Within r2SCAN with HSE06 band edges, the O vacancy in Li5NbO5 (C2/m, monoclinic) (site 4i at 0.16 0 0.82) (remark: further charges may be stable) is found to have an unpaired electron count at charge +2 of 0.00 and an unpaired electron count at charge +1 of 1. AcNiIrO6 (P312) was studied in r2SCAN+U, where its per-atom electron population of the occupied Ir(5d) states equals 6.0, its Ir 5d-band center vs. VBM (occupied states) equals -4.95 eV, its per-atom electron population of the occupied O(2p) states equals 4.8 and its O 2p-band center vs. VBM (occupied states) equals -3.16 eV. Ni2Ga2O5 (Cmcm, orthorhombic) was studied in r2SCAN+U, where its maximum atomic magnetic moment μ_max equals 1.69 μ_B, its magnetic polarization J equals 0.00 T and its energy advantage of parallel spin alignment over the best alternative arrangement equals -50 meV per magnetic atom. Within an estimate of Ce³⁺'s light (r2SCAN+U ΔSCF and a learned potential's force constants, scaled to measurement), LaB2O4Cl (P-1, triclinic) is found to have an estimated Ce³⁺ 5d–4f photoluminescence (PL) energy of 4.12 eV. Ba2CeAg2Se5 (C2/m) was studied in r2SCAN+rVV10, where its energy above the hull (EAH) equals 0.0 meV per atom, its cohesive energy equals 4.47 eV/atom and its ρ equals 6.06 g/cm³. Within r2SCAN meta-GGA, K3ScSi2O7 (P63/mmc, hexagonal) (at 300 K) is found to have an upper cut-off frequency enclosing 90% of the integrated spectral thermal conductivity κ(ω) for 100 nm grains of 369 cm⁻¹. An interstitial C atom in amorphous La40O60 (at.%) (mean over sites) was studied in HSE06 hybrid DFT (remark: this method failed its lab check; a learned potential made the glass), where its ε(2−/3−) − E_v equals 3.54 eV, its E_c − ε(2−/3−) equals 1.25 eV, its ε(3−/4−) − E_v equals 3.66 eV, its E_c − ε(3−/4−) equals 1.13 eV, its ε(4+/2+) − E_v equals 2.98 eV and its E_c − ε(4+/2+) equals 1.81 eV. Within r2SCAN+SOC, MnPd12Zn3 (P4/mmm, tetragonal) is found to have a spin magnetisation of 0.25 T. Within r2SCAN+rVV10 and HSE06, K2MnSe2 (Ibam, orthorhombic) is found to have a static ε_r of 6.9. Within r2SCAN meta-GGA, the GdNi2O4 (1 0 0) surface (Fd-3m, cubic) is found to have a work function of 4.71 eV. Within HSE06+D3(BJ), 2H-NbSe2 (P63/mmc) (+4.5% biaxial strain in the (0001) plane) is found to have a computed band gap of 0.00 eV. Experimentally, unstrained NbSe2 (P63/mmc) has a band gap of 0 eV (a metal, no gap). Within SevenNet-l3i5 (machine-learned potential), TaV3N4 (Cmm2, orthorhombic) is found to have a lowest optical-branch frequency at the BZ center (negative for an imaginary mode) of 129.8 cm⁻¹. Within r2SCAN meta-GGA, the (110) surface of ZnAl2S4 (I-4) (ending in half a plane of AlS2 over ZnAlS2, from the bulk band edges) is found to have a surface ionization potential (IP) of 7.53 eV. RbTlO2 (R3m, rhombohedral) was studied in DFT (PBEsol) (remark: doubtful), where its hole effective mass (harmonic mean over directions) equals 1.755 m_0. La6Co2Ir (P-31m, trigonal) was studied in r2SCAN+rVV10, where its magnetization M equals 0.06 Bohr magnetons per atom. Within r2SCAN meta-GGA, the FeCoGa (0 0 1) surface (I4mm, tetragonal) (terminated by Fe over Co) is found to have a work function of 3.70 eV. Within r2SCAN meta-GGA, ordered Zr0.5Ti0.5Ga (Pmmm, orthorhombic) is found to have a per-atom electron population of the occupied Zr(4d) states of 3.2, a centre of gravity of the occupied Zr 4d states with respect to the Fermi energy of -2.07 eV, a per-atom electron population of the occupied Ti(3d) states of 2.9, a centre of gravity of the occupied Ti 3d states with respect to the Fermi energy of -1.68 eV, a per-atom electron population of the occupied Ga(4s) states of 1.1 and a centre of gravity of the occupied Ga 4s states with respect to the Fermi energy of -6.99 eV. Within r2SCAN+U, ZnMn2GeO6 (R3, rhombohedral) (at 600 K) is found to have a phonon thermal conductivity along the a axis of 3.7 W/(m·K), a κ_L,b of 3.7 W/(m·K) and a c-axis lattice thermal conductivity of 2.5 W/(m·K). Within r2SCAN meta-GGA, YAg3 (Pm-3n, cubic) is found to have an EFG V_zz (Y) of 0.00 ×10²¹ V/m², an EFG V_zz (Ag) of -6.65 ×10²¹ V/m² and an EFG asymmetry parameter η at the Ag site of 0.00. NiGeO3 (R-3, rhombohedral) was studied in r2SCAN+U shifted to the HSE06 gap, where its n(E ⊥ c) at 589 nm equals 2.00 and its index of refraction for c-polarized light (589 nm) equals 2.01. Lu3N2 (P-3m1) was studied in PET-OMAD-S (machine-learned potential), where its heat of formation equals -1.39 eV/atom. Fe2Co5 (P-1, triclinic) was studied in r2SCAN meta-GGA, where its magnetization M equals 2.17 Bohr magnetons per atom. Within DFT (PBEsol), ZrOsCoGa (F-43m, cubic) is found to have a DOS within ~0.2 eV of E_F of 0.266 states/eV per atom, an average band velocity magnitude at E_F of 2.491 10⁵ m/s, a Voigt–Reuss–Hill shear modulus of 85.51 GPa, a Young's modulus (Voigt–Reuss–Hill average) of 226.1 GPa, a stiffness matrix element C11 of 309.9 GPa and a stiffness matrix element C12 of 162.1 GPa. Ba2AuAs (Fm-3m) was studied in WC, where its lowest optical-branch frequency at the BZ center (negative for an imaginary mode) equals 66.90 cm⁻¹. Within DFT (PBEsol), the CaBi (1 1 0) surface (P4/mmm, tetragonal) (13.1 Å film) is found to have a work function of 3.58 eV. Within PET-OMat-S (machine-learned potential), Zn on the Ga site in CdGa2O4 (cadmium gallate) (P-42m, tetragonal) (1 in 8) is found to have a substitution energy E_sub of 2.44 eV. Within r2SCAN+U, MgV3Si2O8 (R-3m, rhombohedral) is found to have a maximum atomic magnetic moment μ_max of 2.14 μ_B, a magnetic polarization J of 0.00 T and an energy advantage of parallel spin alignment over the best alternative arrangement of -288 meV per magnetic atom. Within r2SCAN meta-GGA, ordered BeAs0.5P1.5 (Imm2, orthorhombic) is found to have a modulus of rigidity (G) of 72 GPa and a modulus of elasticity of 172 GPa. Cs3Li2YBr9 (P-3m1) was studied in HSE06 hybrid DFT, where its computed bandgap E_g for a single spin orientation equals 5.45 eV. Within DFT (PBEsol), the Ti4MoIr3 (1 0 0) surface (I4/mmm, tetragonal) (6.6 Å film) is found to have a DOS within ~0.2 eV of E_F of 0.847 states/eV per atom. Interstitial Ga in YGaS3 (Ama2) was studied in r2SCAN+rVV10 with HSE06 band edges (remark: further charges may be stable), where its ε(3+/+) − E_v equals 0.79 eV and its E_c − ε(3+/+) equals 2.06 eV. ZnCr2F12 (P-1, triclinic) was studied in HSE06 hybrid DFT, where its computed minimum direct energy gap equals 2.80 eV.